DFT results

At the DFT (r2SCAN) level, Sr2Cu3O5 (Immm, no. 71) shows a volume of 12 Å³ per atom. According to DFT (r2SCAN), Y2PdGa6 (P-3m1, no. 164) has a volume of 18 Å³ per atom. At the hybrid DFT (HSE06) level, NbTi5C3N3 (P4mm) shows a volume of 10 Å³ per atom. According to DFT (r2SCAN), Pd2Sn3Pb (Pn-3m, no. 224) has a volume of 24 Å³ per atom. At the DFT (r2SCAN) level, Th3Ni13B2 (P6/mmm, no. 191) shows a volume of 13 Å³ per atom. According to MACE-MPA-0 (machine-learned potential), Cd5Hg3Se4Te4 (R3m, no. 160) has a volume of 34 Å³ per atom. At the rev-vdW-DF2 level, Sr4PbTe3Se2 (Cm, no. 8) shows a volume of 35 Å³ per atom. At the DFT (r2SCAN) level, BaMg6Ga4 (P-6m2, no. 187) shows a volume of 22 Å³ per atom. At the MACE-MPA-0 (machine-learned potential) level, TiTaWAg (P4mm, no. 99) shows a volume of 17 Å³ per atom. At the DFT (PBEsol) level, Ti2MnAu2CoAl2 (P-4m2, no. 115) (remark: doubtful) shows a volume of 14 Å³ per atom. According to DFT (r2SCAN), Hf3TiSb2P2 (P3m1) has a volume of 20 Å³ per atom. At the DFT (PBEsol) level, PbHgSn2SeS3 (Cm) shows a volume of 24 Å³ per atom. According to r2SCAN+D3(BJ)-ATM, Ba3W2O9 (R-3m, no. 166) has a volume of 14 Å³ per atom. In experiments on Ba3W2O9 (R-3c), the volume is 14.77 Å³/atom (diffraction). According to DFT (r2SCAN), BaPtSi3 (I4mm, no. 107) (-3% biaxial strain in the (001) plane) has a volume of 19 Å³ per atom. At the r2SCAN+U level, CrTa2O6 (C2/m, no. 12) shows a volume of 12 Å³ per atom. Measurements on CrTa2O6 (P21/c) find a volume of 11.64 Å³/atom (diffraction). According to DFT (PBEsol), Zr6Al2P (P-62m, no. 189) has a volume of 20 Å³ per atom. According to r2SCAN+U, Ca2SnVO6 (P21/c) has a volume of 12 Å³ per atom. According to r2SCAN+U, NiSc2TiO6 (R3) has a volume of 11 Å³ per atom. According to TM, L12 scandium trialuminide (Pm-3m, no. 221) has a volume of 17 Å³ per atom. According to DFT (PBEsol), Cu4InGaAl2S8 (Amm2, no. 38) (+2% uniaxial strain along [100]) has a volume of 19 Å³ per atom. At the DFT (r2SCAN) level, La2Rh3Ir (R-3m, no. 166) shows a volume of 19 Å³ per atom. According to EAM (force field), FeCo4Cu3 (Pmmm, no. 47) (+3% biaxial strain in the (100) plane) has a volume of 12 Å³ per atom. At the DFT (r2SCAN) level, CaCuP (P6_3/mmc, no. 194) shows a volume of 18 Å³ per atom. According to DFT (r2SCAN), RbPuIrO6 (C2/m) has a volume of 16 Å³ per atom.